Calculated properties

[PBEsol, quasi-harmonic to first order] La2Al3Ge4 [Cmce]: average linear thermal expansion coefficient from 300 to 1000 K calculated with PBEsol = 16.2 ppm/°C, average linear thermal expansion coefficient at room temperature (PBEsol) = 15.7 ppm/°C, mode-averaged Grüneisen parameter at room temperature calculated with the PBEsol functional = 1.84, (∂P/∂T)_V at room temperature from PBEsol = 3.58 MPa/K
[VASP (PBEsol, Makov-Payne)] 3-fold coordinated VO in HfO₂ for Δμ(O) = −2 eV: relaxation energy of the first added electron = 1.08 eV, E_binding = 0.000 eV
[r2SCAN] monoclinic BeMg₄O₂₅Si₁₀ [Cc]: mean atomic volume = 13.5 Å³/atom
[HSE06] monoclinic Ba₂NdO₆Ta [C2/m] (remark: 4f levels left out): theoretical VBM–CBM gap = 5.16 eV
[PET-OMAD-S (machine-learned potential)] monoclinic O₂Zr [P2₁/c], external pressure of 12 GPa: B0 = 180 GPa [expt.: O2Zr (O2Zr type, 7-coordinated, P21/c) at ambient pressure: bulk modulus = 210 GPa]
[HSE06] LiCuMnS2 [P2/m]: density ρ = 3.74 g/cm³
[PBE] HfGeO4 [I41/amd]: density ρ = 7.30 g/cm³, cohesive energy per atom = 6.31 eV per atom
[SevenNet-l3i5 (machine-learned potential)] cubic AlCTa₃ [Pm3̄m]: G_VRH = 73.87 GPa, E_Hill = 201.5 GPa, single-crystal elastic constant C11 = 453.1 GPa, single-crystal elastic constant C12 = 143.2 GPa, single-crystal elastic constant C44 = 42.71 GPa, Voigt-Reuss-Hill Poisson ratio ν_VRH = 0.364
[HSE06 with spin-orbit coupling] monoclinic Se₃Sn₄Te [Pm]: ΔEg (smallest vertical gap minus band gap, HSE06 with SOC) = 0.31 eV, HSE06 band gap reduction due to spin-orbit coupling = 0.12 eV
[r2SCAN] orthorhombic Al₄Cu₇Y₂Zr₂ [Cmm2]: mean atomic volume = 16.4 Å³/atom
[r2SCAN+rVV10] cubic Ba₂Po₆Ru [Fm3̄m]: maximum local magnetic moment = 0.58 Bohr magnetons, saturation magnetization = 0.00 T, absolute value of the spin polarization at EF = 0.0 %, E(lowest non-FM order) − E(FM) = -5.9 meV per magnetic atom
[phonons alone in PBEsol, at 300 K] tetragonal Cu₂Ga₄NbTi [I4/mmm]: electron mean free path λ (300 K) = 12.7 nm
[SevenNet-l3i5 (machine-learned potential)] osbornite (NTi), -1% axial strain in the [001] direction: energy difference ΔE with respect to the unstrained lattice = 1.266 meV/atom, uniaxial tensile stress (negative in compression) = -4.299 GPa
[r2SCAN] cubic AsB [F4̄3m], +2.4% axial strain in the [001] direction: mean atomic volume = 13.9 Å³/atom [expt.: unstrained AsB (F-43m): volume = 13.63 Å³/atom (diffraction)]
[r2SCAN] cubic GaNbO₆Sr₂ [Fm3̄m]: E_f = -2.97 eV per atom
[r2SCAN+rVV10] tetragonal LiS₂Tl [I4̄2d]: density ρ = 4.91 g/cm³, ΔE vs. competing phases = -18 meV/atom, cohesive energy per atom = 3.28 eV per atom
[r2SCAN+rVV10] orthorhombic CaI₃Tl [Pnma]: E_f = -1.40 eV per atom
[r2SCAN+rVV10] rock salt FRb: theoretical VBM–CBM gap = 6.35 eV [expt.: band gap = 10.3 eV (NaCl structure)]
[r2SCAN] tetragonal HgSe₄Zn₃ [I4̄2m]: E_f = -0.69 eV per atom
[r2SCAN, of the electrons alone] orthorhombic Bi₃Br₂LiO₄ [Amm2]: refr. index = 2.276, birefringence = 0.181
[r2SCAN] tetragonal N₅Sc₃Ti₂ [I4/mmm]: ρ(300 K) for 8 nm × 8 nm wire from r2SCAN = 62.1 μΩ·cm
[PBEsol] NiCuAl [P3m1]: orientation-averaged ρλ product = 8.729 10⁻¹⁶ Ω m², product of resistivity and electron mean free path in the ab plane = 9.082 10⁻¹⁶ Ω m², ρ × λ parallel to the c axis = 8.099 10⁻¹⁶ Ω m², Voigt-Reuss-Hill Poisson ratio ν_VRH = 0.328, longitudinal sound speed in the polycrystalline material = 5.802 km s⁻¹, aggregate shear-wave velocity VS = 2.933 km s⁻¹
[r2SCAN] tetragonal CuInPt₂ [P4/mmm], lattice parameters set to Pt₂CuAl values: lowest zone-center optical phonon frequency (negative if imaginary) = 116.6 1/cm
[r2SCAN+rVV10] Li3VS4 [P-43m]: E_f = -1.23 eV per atom
[PBEsol, from the optical spectrum] orthorhombic GeScSi [Cmcm], wavelength: 633, thickness: 10: ωp,intra = 5.55 eV
[r2SCAN] monoclinic O₅Pb₂W [C2/c]: net spin moment = 0.00 Bohr magnetons per atom
[r2SCAN+rVV10] tetragonal BrCl₅Ni₂Tl₂ [P4/mmm]: net spin moment = 0.00 Bohr magnetons per atom
[LDA] rhombohedral InNaO₂ [R3̄m], +0.5% axial strain in the [0001] direction: theoretical VBM–CBM gap = 2.09 eV [expt.: InNaO2 (R-3m): optical gap = 3.85 eV (from a Tauc plot, at an unstated temperature, by diffuse reflectance, on a powder)]
[r2SCAN+rVV10] orthorhombic PSnTeTl [Cmc2₁]: mean atomic volume = 30.4 Å³/atom
[r2SCAN+rVV10] alpha-HgS: total (electronic + ionic) dielectric constant = 16.9 [expt.: static permittivity = 20 (cinnabar, at 1 MHz)]
[PET-OMat] tetragonal PaTc₂ [I4₁/amd]: isochore slope dP/dT at room temperature computed with a machine-learned force field = 2.51 MPa/K
[r2SCAN] δ′-NNb [P6₃/mmc], external pressure of 4 GPa: mean atomic volume = 10.5 Å³/atom [expt.: NNb (P63/mmc) at ambient pressure: volume = 10.55 Å³/atom (diffraction)]